formula	symmetry	case	method	remark	result	experiment
Ag<sub>2</sub>Ga<sub>5</sub>Al<sub>5</sub>	C2/m	-	r2SCAN	-	σ<sub>abs</sub>/V for a small spherical nanoparticle in water at λ = 400–700 nm 3.8 μm²/μm³; σ<sub>abs</sub>/V for a small spherical nanoparticle in water at λ = 700–1350 nm 1.1 μm²/μm³	-
MnNb<sub>3</sub>Se<sub>8</sub>	P-6m2	-	HSE06	-	theoretical electronic band gap 0.0 eV	-
PdPt<sub>2</sub>Ga<sub>6</sub>	P-3m1	-	r2SCAN	-	N_4d(E<sub>F</sub>) of Pd in states/(eV·Pd atom) 0.19; N_5d(E<sub>F</sub>) of Pt in states/(eV·Pt atom) 0.22; N_4s(E<sub>F</sub>) of Ga in states/(eV·Ga atom) 0.070; N_4p(E<sub>F</sub>) of Ga in states/(eV·Ga atom) 0.32	-
(001) Ca<sub>2</sub>AgIn surface	Pmma	10.5 Å film	PBEsol	-	mean NN distance 3.143 Å; film thickness measured between the outermost atomic centers 8.160 Å; shortest interatomic distance 3.079 Å	-
Nd3Au3Sb4	I-43d	-	r2SCAN+rVV10	-	11 component of the elastic stiffness tensor in Voigt notation 144 GPa; 12 component of the elastic stiffness tensor in Voigt notation 58.6 GPa; 44 component of the elastic stiffness tensor in Voigt notation 46.9 GPa	-
P4/mmm MnPt(101) on P63/mmc Ru(0001)	-	-	r2SCAN+rVV10	-	work of separation per unit area 4.66 J/m^2; shortest nearest-neighbor distance across the interface 2.71 Å; work function difference (MnPt minus Ru) -0.0528 eV	-
6H-A phase of Ba<sub>3</sub>NiSb<sub>2</sub>O<sub>9</sub>	-	-	r2SCAN+U	-	distance between the nearest antimony and oxygen atoms 1.93 Å; distance between the nearest nickel and oxygen atoms 2.10 Å; distance between the nearest barium and oxygen atoms 2.93 Å	-
Pm-3m YAg(110) on Pnma Ir2Si(100)	-	-	r2SCAN+rVV10	-	work of separation per unit area 4.08 J/m^2; shortest nearest-neighbor distance across the interface 2.60 Å; work function difference (YAg minus Ir<sub>2</sub>Si) -1.28 eV	-
ditantalum silicide (Ta<sub>2</sub>Si)	I4/mcm	substitutional Pd on the Si site, 1 in 8	BEEF-vdW	-	electronic DOS in a window of about ±0.4 eV centered on the Fermi energy 0.605 states/eV per atom	-
hexagonal Mn3Sn	P63/mmc	-	r2SCAN+rVV10	-	formation energy from the elements -0.1 eV/atom	-
Sr<sub>2</sub>Rh<sub>2</sub>Sn<sub>3</sub>	C2/m	-	r2SCAN	-	density of states at the Fermi level 0.47 per eV per atom	-
Pb<sub>2</sub>Cu(BO<sub>3</sub>)<sub>2</sub>	P2<sub>1</sub>/c	-	r2SCAN	-	B/G 2.22; longitudinal sound velocity 3.68 km s⁻¹; shear-wave speed c<sub>s</sub> 1.95 km s⁻¹; average acoustic velocity 2.18 km s⁻¹; T<sub>Debye</sub> 279 K; minimal lattice thermal conductivity (k<sub>min</sub>) 0.78 W/m·K	-
magnesium germanium nitride (MgGeN<sub>2</sub>)	I-42d	-	v2-sregTM	-	theoretical minimum direct band gap 2.861 eV	MgGeN2 (Pna21): band gap = 4.28 eV (film, optical transmittance)
Ca3Mg2Ga	Cmmm	-	r2SCAN	-	(ρλ)_max (worst transport axis) 21.1 ×10⁻¹⁶ Ω m²	-
W<sub>0.75</sub>Mo<sub>0.25</sub>Se<sub>2</sub>/HfSe<sub>2</sub> vdW heterojunction	-	-	HSE06 with r2SCAN's spin-orbit shift	-	theoretical band gap E<sub>g</sub> of HfSe<sub>2</sub> 1.13 eV; theoretical band gap E<sub>g</sub> of W0.75Mo0.25Se2 1.74 eV	-
CuGaOS	P2<sub>1</sub>/c	-	HSE06	-	theoretical direct band gap 1.34 eV	-
Cu<sub>2</sub>PdGeO<sub>5</sub>	P2/m	-	r2SCAN	-	magnetic moment 0.0 μB/atom	-
VMo<sub>3</sub>Ga<sub>2</sub>C<sub>2</sub>	P3m1	-	r2SCAN + spin-orbit coupling	-	magnetic anisotropy constant K -0.031 MJ/m³; MCA energy -0.020 meV per magnetic atom; spin magnetization 0.06 T	-
C<sub>12</sub>H<sub>12</sub>CdN<sub>4</sub>O<sub>5</sub>S	P-1	-	r2SCAN+rVV10	-	volume 11 Å³ per atom	-
(131) CaCuGe<sub>3</sub> surface	Cmmm	-	RPBE	on (131), N next to Ca, H to Ca and Ge	E<sub>a</sub>(NH<sub>3</sub>(g) dissociative adsorption, RPBE) 0.88 eV; DFT-RPBE NH<sub>3</sub> dissociation barrier relative to the adsorbed molecule 1.48 eV; RPBE transition-state energy for NH<sub>3</sub> dissociation 0.88 eV	-
BaPt<sub>2</sub>CuZn<sub>4</sub>	R-3m	-	r2SCAN	-	V<sub>zz</sub>(Ba) -11.7 ×10²¹ V/m²; (V<sub>xx</sub> − V<sub>yy</sub>)/V<sub>zz</sub> at the Ba site 0.00; abs(C<sub>Q</sub>) for Ba 67.0 MHz; highest Ba NQR frequency 33.5 MHz; V<sub>zz</sub>(Cu) 1.71 ×10²¹ V/m²; (V<sub>xx</sub> − V<sub>yy</sub>)/V<sub>zz</sub> at the Cu site 0.00	-
TiW<sub>3</sub>Si<sub>8</sub>	Pmmm	-	r2SCAN	-	crystallographic density D<sub>x</sub> 8.428 g/cm³; mean NN distance 2.613 Å; lattice parameter along the a axis 3.206 Å; unit-cell edge length b 6.422 Å; lattice constant c 7.885 Å; mean distance d<sub>avg</sub> of the 10 nearest atoms from the Ti site 2.623 Å	-
SrCdSi	P63/mmc	-	BEEF-vdW	-	lowest ω<sub>opt</sub>(Γ) (< 0 if imaginary) 43.19 cm⁻¹	-
Zn(TFSI)2 (ZnC<sub>4</sub>N<sub>2</sub>S<sub>4</sub>O<sub>8</sub>F<sub>12</sub>)	P2<sub>1</sub>/c	(10-1) surface, terminated by F (out of OF) over F (out of NF), C, F, O, SF, O, N (out of NF), CF, O (out of OF), F, O, S, Zn, S, O, F, OF, CF, NF, C, O, F, SF, O, O, SF, F, O, C, NF, CF, OF and F, from the bulk band edges	HSE06	-	surface ionization potential (IP) 9.0 eV	-
Pd<sub>9</sub>Pt<sub>2</sub>Zn	P4/mmm	-	r2SCAN	-	volume 15 Å³ per atom	-
La<sub>2</sub>Pt<sub>5</sub>B	I4mm	-	r2SCAN	-	compression modulus 143 GPa	-
C<sub>27</sub>H<sub>18</sub>Br<sub>2</sub>	C2	-	r2SCAN+rVV10	-	energy above hull (E<sub>hull</sub>) 206 meV atom⁻¹; crystal binding energy relative to isolated atoms 5.31 eV/atom; crystallographic density D<sub>x</sub> 1.56 g/cm³	-
Rb2SrThS4	P2/m	Rb on Sr's site	r2SCAN+rVV10 with HSE06 band edges	further charges may be stable	(0/-) charge transition level above the VBM 0.81 eV; (0/-) charge transition level below the CBM 2.39 eV	-
Heusler YbAu<sub>2</sub>In	-	-	r2SCAN	-	11 component of the elastic stiffness tensor in Voigt notation 103 GPa; 12 component of the elastic stiffness tensor in Voigt notation 76.2 GPa; 44 component of the elastic stiffness tensor in Voigt notation 26.3 GPa	-
olivine-structured BeAl<sub>2</sub>O<sub>4</sub>(100)/Sb(0001) interface	-	-	r2SCAN+rVV10 with HSE06 band edges	-	n-type barrier height 5.64 eV	-
NbO(AsO<sub>4</sub>)	P4/n	substitutional N on the O site, site 8g at 0.05 0.7 0.77	r2SCAN with HSE06 band edges	further charges may be stable	(3+/0) charge transition level above the VBM 2.06 eV; (3+/0) charge transition level below the CBM 2.78 eV; (0/-) charge transition level above the VBM 2.24 eV; (0/-) charge transition level below the CBM 2.60 eV	-
LaYLuAlO<sub>6</sub>	R3	-	HSE06	-	theoretical electronic band gap 6.1 eV	-